Simulation summary

CuAu-I-type MnPd by r2SCAN => largest atomic moment 4.13 μB, magnetisation 0.00 T, size of the spin polarisation at Fermi level 0.00 %, lead of parallel spins over the best other order -160 meV per magnetic atom; vs measured: MnPd (CuAuI type, P4/mmm): ordered moment = 4.4 μB (for Mn, 298 K, neutron diffraction)
Na1 Si2 W1 (P2_1/m) by r2SCAN => volume 20.0 Å³/atom
N3 Ti4 (C2/m) by r2SCAN => interband ε2 (3 eV) 10, interband ε2 (5 eV) 8.1
Cu3Au-type NbIr3(100)/tetragonal Cu2CdSnS4(001) stack by r2SCAN+rVV10 (remark: this method failed a lab check: work of separation) => work of separation 2.58 J/m²
Ca5 N2 S2 (C2/m) by r2SCAN => hole mass (along b) 1.5 m_e, hole mass (at 27° from [101]) 1.9 m_e, hole mass (at 8° from [10−1]) 4.7 m_e
ordered Cs0.25Na0.75HgF3 (Im-3) by r2SCAN => field gradient Vzz (Cs) 0.00 ×10²¹ V/m², field gradient Vzz (Na) 2.53 ×10²¹ V/m², field gradient's asymmetry (Na) 0.02, quadrupole coupling size (Na) 6.37 MHz, highest NQR line (Na) 3.18 MHz, field gradient Vzz (F) 9.55 ×10²¹ V/m²
IrPdSi (Pnma) by r2SCAN => formation energy -0.63 eV/atom
In1 Se3 Sn1 (P-1) by r2SCAN+SOC (remark: The undoped crystal's own electrons and holes change the coefficient by 10 μV/K or more up to 10²¹ per cm³ at 300 K, up to 10²¹ at 600 K and up to 10²¹ at 900 K, and the second set's often at heavier doping and lower temperature too. Those values, of which some even have their sign reversed, hang on the overlap, and on giving electrons and holes the same relaxation time. r2SCAN can close a real gap. HSE06 gives these bands no gap) => undoped Seebeck coefficient (third, 300 K) 8 μV/K, undoped Seebeck coefficient (third, 600 K) 16 μV/K, undoped Seebeck coefficient (third, 900 K) 22 μV/K
N1 Sn1 Sr3 (P-1) by r2SCAN+rVV10 => energy above hull 87 meV/atom, cohesive energy 3.56 eV/atom, density 4.42 g/cm³, formation energy with spin-orbit coupling -0.741 eV/atom
ordered Zr0.5Ti0.5Ni2Si2 (Cmmm) by LDA => density of states within about 0.4 eV of the Fermi level 0.644 states/eV per atom, highest zone-centre vibration of the computed cell 538.5 cm⁻¹, energy of mixing from ZrNi2Si2 and TiNi2Si2 in the I4/mmm structure 9.803 meV/atom
Cu3 In1 (P6_3/mmc) by PBEsol => formation energy -0.01 eV/atom
Al1 As3 Ca3 (Pnma) by r2SCAN => energy of the cheapest swap of two unlike atoms 1.94 eV
CaLa2SbN (P4/mmm) by PET-MAD-S 1.6 (machine-learned potential) => formation energy -1.21 eV/atom
Cl2 I2 Ni1 Tl2 (Fmmm) by r2SCAN+U+rVV10 => mean Bader basin volume (Tl) 31.0 Å³, mean Bader basin volume (Ni) 17.2 Å³, mean Bader basin volume (I) 46.9 Å³, mean Bader basin volume (Cl) 29.5 Å³
dititanium carbide (Pnma) by r2SCAN => volume 13.2 Å³/atom
tetragonal AlGaAs2(100) [zincblende (110)] contacted by cubic ScAl3(110) by r2SCAN+rVV10 with HSE06 band edges (remark: this method failed a lab check: a barrier's change between two metals on one substrate) => electron barrier 1.11 eV, hole barrier 0.64 eV
Hf1 P2 S6 (R3), calculated at 600 K by r2SCAN+rVV10 => frequency below which heat is carried in 100 nm grains (50%) 47 cm-1, frequency below which heat is carried in 100 nm grains (90%) 79 cm-1
Al2 Fe1 Hf3 Zr3 (P-62m) by r2SCAN => plasma frequency 2.98 eV, rms Fermi velocity 2.64 ×10⁵ m/s, resistivity times mean free path 18.0 ×10⁻¹⁶ Ω m², lowest plasma frequency 1.50 eV, highest plasma frequency 4.70 eV, resistivity times mean free path along best axis 8.79 ×10⁻¹⁶ Ω m²
Co7 Cr1 (P-6m2) by r2SCAN => mean Bader charge (Cr) 0.74 e, mean Bader charge (Co) -0.11 e
CdZn3Se4 (Amm2), Cd vacancy, in the growth that favours it most by r2SCAN+rVV10 with HSE06 band edges => formation energy with Fermi level at valence band top (charge +2) 1.73 eV, formation energy with Fermi level at valence band top (charge -1) 2.12 eV, formation energy with Fermi level at valence band top (charge -2) 3.08 eV
barium indate (I-42m) by r2SCAN => largest Pockels coefficient 7.56 pm/V, largest n3r 64.4 pm/V, largest n3r over the permittivity along the field 4.35 pm/V
ordered In0.5Ga0.5As0.5P0.5 (R3m) by HSE06+SOC => undoped Seebeck coefficient (a, 300 K) -425 μV/K, undoped Seebeck coefficient (a, 600 K) -269 μV/K, undoped Seebeck coefficient (a, 900 K) -192 μV/K, undoped Seebeck coefficient (c, 300 K) -937 μV/K, undoped Seebeck coefficient (c, 600 K) -478 μV/K, undoped Seebeck coefficient (c, 900 K) -315 μV/K
Cl10 Mn3 Tl4 (I4/mmm) by r2SCAN+U+rVV10 => sizes of spin moments (with spin-orbit coupling, Mn) 4.41 μB
cotunnite (lead dichloride), (001) surface plane by band alignment in G0W0 (on r2SCAN's bands) => surface ionisation energy by G0W0 at the most stable face 8.19 eV, surface electron affinity by G0W0 2.54 eV
Ag1 Ba1 Zn6 (P4/mmm) by PET-OMat-S (machine-learned potential) (remark: without LO-TO splitting) => highest zone-center phonon frequency 169 cm-1
Ba1 Pt1 Sn3 (I4mm) by r2SCAN => electron phonon coupling lambda 0.33, three lowest branches share of lambda 28 %, superconducting temperature 0.00 K, superconducting temperature anisotropic 0.00 K, Sommerfeld coefficient with phonon enhancement 5.0 mJ/(K² mol of formula units), states of both spins at Fermi level 0.32 per eV per atom
carbon dioxide (R-3c) by PET-OMAD-S+D3(BJ) (machine-learned potential) => lowest optical phonon at the zone centre (negative if imaginary) 27.02 cm⁻¹
Rh2 Se4 Zn1 (Fd-3m), vacancy on the Zn sublattice (V_Zn) by HSE06 => transition level above valence band (-1/-2) 0.59 eV, transition level below conduction band (-1/-2) 0.75 eV
Co1 In1 La2 O6 (P2_1/c), calculated at 600 K by r2SCAN+U => median free path (heat carriers) 18 nm, median speed (heat carriers) 2.9 km/s, median lifetime (heat carriers) 5.2 ps
F8 La1 Pd2 (C2/m) by r2SCAN => electrons per atom (filled shells, La 5d) 0.8, band centre from the valence band top (filled shells, La 5d) -4.47 eV, electrons per atom (filled shells, La 4f) 0.2, band centre from the valence band top (filled shells, La 4f) -3.51 eV, electrons per atom (filled shells, Pd 4d) 8.1, band centre from the valence band top (filled shells, Pd 4d) -2.52 eV
CdI2-type vanadium diiodide (P-3m1), calculated at 300 K by r2SCAN+U+rVV10 => lattice thermal conductivity within one 100 nm grain (a) 7.6 W/(m K), lattice thermal conductivity within one 100 nm grain (b) 7.6 W/(m K), lattice thermal conductivity within one 100 nm grain (c) 0.64 W/(m K)
beta-selenium(IV) oxide (Pmc2_1) by r2SCAN+rVV10 => volume 13.9 Å³/atom; vs measured: SeO2 (P42/mbc): volume = 14.65 Å³/atom (173 K, diffraction)